{"compound": "tetragonal lead disulfide", "space_group": "I4/mcm", "system": "(213) surface plane", "method": "r2SCAN+rVV10", "surface energy per unit area [J/m²]": 0.5}
{"compound": "triclinic F₂₄In₇Ta₄", "space_group": "P1̄", "method": "r2SCAN+rVV10", "cell volume per atom [Å³ per atom]": 17}
{"compound": "tetragonal caesium superoxide", "system": "biaxial ε∥ = +2%, (110) plane", "method": "CHGNet 0.3.0 (machine-learned potential)", "energy difference ΔE with respect to the unstrained lattice [meV per atom]": 2.202, "average in-plane stress (tensile positive) [GPa]": 0.617}
{"compound": "tetragonal BaMg₂Si₂", "space_group": "I4/mmm", "system": "(001) surface plane", "method": "GGA-PBE", "surface energy per unit area [J/m²]": 0.7}
{"compound": "wurtzite zinc(II) sulfide", "method": "HSE06@PBE", "calculated band gap Eg [eV]": 3.5, "observed": "band gap 3.91 eV (2H, 2 K, gap at Gamma)"}
{"compound": "tetragonal CoO₅Sr₃", "space_group": "I4/mcm", "method": "r2SCAN+U", "enthalpy of formation [eV per atom]": -2.4}
{"compound": "tetragonal In₃Ru", "space_group": "P4₂/mnm", "system": "+1.5% uniaxial strain parallel to [110]", "method": "HSE06@PBE", "calculated direct band gap [eV]": 0.973}
{"compound": "hexagonal CrO₆Ra₂W", "space_group": "P6̄m2", "method": "r2SCAN+U+rVV10", "enthalpy of formation [eV per atom]": -2.7}
{"compound": "Ca2PI", "space_group": "R-3m", "method": "r2SCAN+rVV10", "cell volume per atom [Å³ per atom]": 29, "observed": "volume 29.75 Å³/atom (diffraction)"}
{"compound": "monoclinic F₂NiO₅P₂", "space_group": "C2", "method": "r2SCAN+U", "crystallographic density Dx [g/cc]": 3.03}
{"compound": "α-titanium", "system": "biaxial ε∥ = +3%, (0001) plane", "method": "PET-OMat-S (machine-learned potential)", "energy difference ΔE with respect to the unstrained lattice [meV per atom]": 20.58, "average in-plane stress (tensile positive) [GPa]": 5.823}
{"compound": "rhombohedral cadmium hafnate", "space_group": "R3c", "method": "r²SCAN", "enthalpy of formation [eV per atom]": -2.8}
{"compound": "tetragonal GeO₆Ti₂", "space_group": "P4₂/mnm", "method": "DD-r2SCANH with spin-orbit coupling", "calculated band gap Eg [eV]": 3.3}
{"compound": "MgGeO3", "space_group": "C2/m", "method": "r²SCAN", "enthalpy of formation [eV per atom]": -2.3, "observed": "MgGeO3 (phase not stated): formation enthalpy -1208.3 kJ/mol (298 K)"}
{"compound": "hexagonal B₄CrW", "space_group": "P6/mmm", "method": "r²SCAN", "shear modulus G [GPa]": 192, "Young's modulus [GPa]": 466}
{"compound": "rhombohedral BeCa₂Pd₃", "space_group": "R3̄m", "method": "r²SCAN", "cell volume per atom [Å³ per atom]": 18}
{"compound": "Ruddlesden–Popper O₇Sr₃Zr₂", "space_group": "Cmc2₁", "method": "r2SCAN+rVV10", "net magnetization [μ_B/atom]": 0.0}
{"compound": "hexagonal Pb₂RbRh₃", "space_group": "P6/mmm", "method": "r²SCAN", "crystallographic density Dx [g/cc]": 10.07, "energy relative to the most stable decomposition products [meV per atom]": 209, "cohesion energy [eV per atom]": 3.75, "D(EF) [per eV per atom]": 0.63}
{"compound": "rhombohedral Al₄CaSc", "space_group": "R3̄m", "method": "r²SCAN", "net magnetization [μ_B/atom]": 0.0}
{"compound": "cubic KNa₂Sb", "space_group": "Fm3̄m", "method": "GGA-PBEsol", "calculated band gap Eg [eV]": 0.8, "observed": "band gap 1.0 eV"}
{"compound": "orthorhombic CsKNiP₂", "space_group": "Cmcm", "method": "r²SCAN", "crystallographic density Dx [g/cc]": 3.67, "energy relative to the most stable decomposition products [meV per atom]": -17, "cohesion energy [eV per atom]": 3.20}
{"compound": "tetragonal NbTaTi", "space_group": "I4mm", "method": "GGA-PBE", "calculated band gap Eg [eV]": 0.0}
{"compound": "tetragonal Cd₂SSe₂Sn", "space_group": "I4mm", "method": "PET-OMat-S (machine-learned potential)", "cell volume per atom [Å³ per atom]": 24}
{"compound": "rocksalt calcia", "system": "+3% uniaxial strain parallel to [001]", "method": "GGA-PBEsol", "calculated band gap Eg [eV]": 3.5, "observed": "unstrained CaO (NaCl type, Fm-3m): band gap 7.0 eV (approximate value)"}